{"compound": "CsSb2F7", "space_group": "C2/c", "method": "DFT (r2SCAN)", "mean atomic volume [Å³ per atom]": 18.8, "experiment": "volume = 18.57 Å³/atom (diffraction)"}
{"compound": "melt-quenched amorphous Si₀.₈₆Mg₀.₁₄O₁.₃₅₃N₀.₃₃₈", "method": "r²SCAN+rVV10", "remark": "a learned potential made the glass", "Cahill minimum lattice thermal conductivity at 300 K [W/m·K]": 1.2, "Cahill–Pohl κ_min in the high-temperature limit [W/m·K]": 1.5, "longitudinal acoustic (LA) sound velocity vLA [km s⁻¹]": 7.10, "shear wave speed [km s⁻¹]": 4.09}
{"compound": "ZrSeS", "space_group": "P2₁/m, No. 11", "method": "r²SCAN+rVV10", "rms atomic displacement of zirconium per Cartesian direction at 0 K [angstrom]": 0.041, "rms atomic displacement of selenium per Cartesian direction at 0 K [angstrom]": 0.041, "rms atomic displacement of sulfur per Cartesian direction at 0 K [angstrom]": 0.050}
{"compound": "Zn(C₂NF₃)₂(AsF₆)₂", "space_group": "P2₁/c, No. 14", "method": "r²SCAN+rVV10", "phonon free energy Fph(50 K) [meV per atom]": 83, "phonon free energy Fph(100 K) [meV per atom]": 79, "phonon free energy Fph(200 K) [meV per atom]": 66, "phonon free energy Fph(298 K) [meV per atom]": 46, "phonon free energy Fph(600 K) [meV per atom]": -50, "phonon free energy Fph(1000 K) [meV per atom]": -229}
{"compound": "BaTa4O6", "space_group": "P4/mmm", "method": "DFT (r2SCAN)", "mean Ba Bader volume [Å^3]": 21.7, "mean Ta Bader volume [Å^3]": 12.6, "mean O Bader volume [Å^3]": 11.9}
{"compound": "cubic TaN(100)/palmierite-type Ba₃V₂O₈(01-12) stack", "method": "r²SCAN+rVV10", "shortest interfacial contact distance [angstrom]": 2.12, "interface dipole [eV]": 0.94}
{"compound": "BiNiNbO₅", "space_group": "P-1, No. 2", "method": "r²SCAN+U", "net spin moment [μB/atom]": 0.00}
{"compound": "Ba2Ta15O32", "space_group": "R-3", "method": "DFT (PBEsol)", "ΔEf [eV/atom]": -2.82}
{"compound": "NaSrAg₂Te₄", "space_group": "I4mm, No. 107", "method": "r²SCAN+rVV10", "number of electrons in occupied 4d states per Ag atom": 9.9, "occupied Ag 4d band centre relative to EF [eV]": -4.14, "number of electrons in occupied 5s states per Te atom": 1.9, "occupied Te 5s band centre relative to EF [eV]": -11.09, "number of electrons in occupied 5p states per Te atom": 4.7, "occupied Te 5p band centre relative to EF [eV]": -2.61}
{"compound": "BaAu₂Sb₂", "space_group": "P2₁/m, No. 11", "method": "DFT (r2SCAN)", "lowest ω_opt(Γ) (< 0 if imaginary) [cm-1]": 33.41}
{"compound": "Zr₂PdAl", "space_group": "P4/mmm, No. 123", "system": "(110) slab, 4.2 Å thin film", "method": "hybrid DFT (HSE06)", "E_vac − EF [eV]": 3.77}
{"compound": "tetragonal YSi₂(001)/cubic CaS(100) stack", "method": "r²SCAN+rVV10", "shortest interfacial contact distance [angstrom]": 2.82, "interface dipole [eV]": 1.68}